DFT results

orthorhombic ReKO3 (Cmmm); DFT (r2SCAN); ρ: 7.14 g/cm^3; E_hull (compound itself excluded from the hull): 54 meV/atom; cohesive energy Ec: 5.25 eV/atom; N(EF): 0.19 per eV per atom
rhombohedral ScS(01-12) surface (R3m); RPBE; RPBE ΔE_ads(*N): -1.04 eV
WC-type NbN; mBEEF; cell volume per atom: 10.7 Å3/atom [experiment: volume = 10.44 Å³/atom (diffraction)]
orthorhombic Ag2Pd2Sr3Ge4(1 1 4) surface (Immm), outermost layer Ge, subsurface Ge and SrAg; DFT (r2SCAN); Δz of surface Ge (positive away from the slab center): -0.20 Å
ZrAuIn (F-43m), at 600 K; DFT (r2SCAN); median MFP of heat-carrying phonons: 37 nm; median group velocity of heat-carrying phonons: 2.2 km/s; median lifetime of heat-carrying phonons: 14 ps
WN (Pm-3m); PBEsol + spin-orbit coupling; ρ(300 K): 18.0 μΩ-cm
monoclinic Rb2AsS3 (C2/m); diffusion Monte Carlo on cohesion (with LDA's fixed nodes, against r2SCAN+rVV10); DMC correction to E_coh: -0.08 eV/atom
Fe4Rh5Cu (P4/mmm); DFT (r2SCAN); elastic constant C11: 301 GPa; elastic constant C12: 178 GPa; elastic constant C13: 164 GPa; elastic constant C33: 314 GPa; elastic constant C44: 121 GPa; elastic constant C66: 133 GPa
Cu2BeGeS4 (I-42m), (001) surface; DFT (r2SCAN); surface energy per unit area: 0.65 J m-2
tetragonal Ni6Pd2CoFe3 (P4mm), biaxial ε∥ = +0.5%, (110) plane; DFT (PBEsol); net magnetization: 1.23 μ_B/atom
orthorhombic MoHfN2 (Pnma); Boltzmann equation in r2SCAN (remark: without scattering by electrons; metallic, and in good metals electrons carry most of the heat; the lattice part leaves out scattering by electrons, so may be too high); anisotropy factor κ_lat(max)/κ_lat(min) at T = 300 K from the BTE with the r2SCAN meta-GGA: 2.31; minimum principal component of κph(300 K) from the BTE at the r²SCAN level: 9.58 W/(m K); κl,avg at T = 300 K (r²SCAN): 13.8 W/(m K)
hexagonal GaZn6Ag6 (P6/mmm); DFT (r2SCAN); g(EF): 0.25 per eV per atom
monoclinic Pb6Se3S2 (C2/m); DFT (PBEsol); transverse sound velocity vt of the polycrystalline aggregate: 1.431 km/s; elastic Debye temperature θD: 156.3 K
Yb2In (Pnma); DFT (r2SCAN); σ_abs/V for a small spherical nanoparticle in water at λ = 400–700 nm: 23 μm²/μm³; σ_abs/V for a small spherical nanoparticle in water at λ = 700–1350 nm: 5.7 μm²/μm³
orthorhombic CuY2RbS4 (Cmcm); DFT (r2SCAN); one-dimensional rms displacement of Rb atoms at 0 K: 0.049 Å; one-dimensional rms displacement of Y atoms at 0 K: 0.040 Å; one-dimensional rms displacement of Cu atoms at 0 K: 0.051 Å; one-dimensional rms displacement of S atoms at 0 K: 0.052 Å
monoclinic AcSm2Rb3Te6 (C2/m); r2SCAN+rVV10 shifted to the HSE06 gap (remark: 4f levels left out); computed E_onset − Eg: 0.61 eV; threshold energy for direct absorption of 10 per micrometer: 2.90 eV; direct optical absorption coefficient α at λ = 589 nm: 0.00 per μm; ideal solar cell efficiency for a 0.5 μm thick absorber with direct absorption only: 6.2 %
orthorhombic NiScP (Pnma), hole carriers; HSE06 + spin-orbit coupling; maximum PF/τ at 300 K: 5.5 ×10¹⁰ W/(m K² s); maximum PF/τ at 600 K: 8.4 ×10¹⁰ W/(m K² s); maximum PF/τ at 900 K: 14 ×10¹⁰ W/(m K² s)
cubic strontium chloride (111)/hexagonal BaAgSb(0001); r2SCAN+rVV10; work of separation W_sep: 0.381 J m-2; shortest nearest-neighbor distance across the interface: 3.17 Å; interfacial dipole shift: 1.47 eV
Cu2AgAu9 (P4/mmm); DFT (r2SCAN); free-carrier plasma frequency: 7.42 eV; root-mean-square Fermi velocity: 11.2 ×10⁵ m/s; resistivity–mean free path product (ρλ): 10.6 ×10⁻¹⁶ Ω m²; smallest intraband plasma frequency: 7.41 eV; Drude plasma energy (maximum over directions): 7.45 eV; electrical resistivity times electron mean free path (ρ·λ) for transport along the best axis: 10.4 ×10⁻¹⁶ Ω m²
monoclinic CuAuCs4As2 (C2/m); r2SCAN+D3(BJ)-ATM (remark: without LO-TO splitting); highest Γ-point phonon frequency: 266 cm⁻¹
orthorhombic HgCeTlTe3 (Cmcm); r2SCAN+rVV10; main component Vzz of the EFG tensor at Tl: -4.57 ×10²¹ V/m²
tetragonal RhRuCaP2 (I-4m2); DFT (r2SCAN); formation energy from the elements: -1.04 eV/atom
orthorhombic HfSc3 (Imm2); DFT (r2SCAN); free-carrier plasma frequency: 2.80 eV; root-mean-square Fermi velocity: 2.80 ×10⁵ m/s; resistivity–mean free path product (ρλ): 18.1 ×10⁻¹⁶ Ω m²; smallest intraband plasma frequency: 2.39 eV; Drude plasma energy (maximum over directions): 3.04 eV; electrical resistivity times electron mean free path (ρ·λ) for transport along the best axis: 15.0 ×10⁻¹⁶ Ω m²
tetragonal ordered RuSn0.5Si0.5 (P4/mmm); DFT (r2SCAN); unscreened free-carrier plasma energy ħω_p: 5.27 eV; minimum unscreened plasma energy over polarizations: 4.45 eV; lowest plasmon energy: 20.68 eV; percentage of solar radiation absorbed by an opaque slab: 45 %; daylight transmittance of a 10 nm film: 23 %; hyperbolic bandwidth: 0.00 eV
orthorhombic FeLa3O6 (Cmc21), 300 K; r2SCAN+U; cubic force at classical thermal amplitudes (% of harmonic): 17; 100 × τ_4ph⁻¹/τ_total⁻¹ for heat-carrying modes: 6; percentage of κ_lat carried by phonon coherences: 12
orthorhombic NiMg2N2 (Fmmm); DFT (PBEsol) (remark: doubtful: it relaxed to a cell whose proportions differ from the given one's by over 8%); N(E) within ~0.4 eV of EF: 0.439 states/eV per atom; G_Hill: 70.96 GPa; VRH-averaged elastic modulus E: 178.7 GPa; ω_max(Γ) of the simulation cell: 753.7 cm⁻¹; largest atomic spin magnetic moment: 0.801 Bohr magnetons; Poisson's ratio (Hill): 0.259
Ta2AlC MAX phase (P63/mmc), neutral Al vacancy, Al-rich; DFT (r2SCAN); formation enthalpy: 2.95 eV
tetragonal PtBa3O4 (I4/mmm); hybrid DFT (HSE06); formation energy from the elements: -2.12 eV/atom
ZrTiCo2Cu2In2 (P-4m2), +1.6% biaxial strain in the (110) plane; DFT (PBEsol) (remark: without LO-TO splitting); highest Γ-point phonon frequency: 242 cm⁻¹
tetragonal In4NiSc5 (P4/mmm); DFT (r2SCAN); resistivity × MFP, worst axis: 21.8 ×10⁻¹⁶ Ω m²; degree of spin polarization of the current: -7 %
D019 Fe3Ge, Pd substitutional on Ge (Pd_{Ge}), 1/6 substitution; DFT (PBEsol); substitution energy E_sub: 0.80 eV
α-Al2O3, O–O complex (O_{i}–O_{i}); hybrid DFT (HSE06) (remark: O_i–O_i(-4) may not be converged); metastable (-3/-4) level relative to the valence band maximum: 4.11 eV; metastable (-3/-4) level's depth below the conduction band minimum: 4.00 eV